Simulation summary

| crystal | space group | measured | theory | heat of formation [eV/atom] |
|---|---|---|---|---|
| TiNiSb | F-43m | - | DFT-PBEsol | -0.5 |
| YGa | #63 | formation enthalpy -140 kJ/mol, or -0.74 eV/atom (powder, high-temperature direct synthesis calorimetry) | vdW-DF2 | -0.6 |
| LaPtIn3 | #107 | - | DFT (r2SCAN) | -0.7 |
| GaIBr | #12 | - | rVV10 | -0.9 |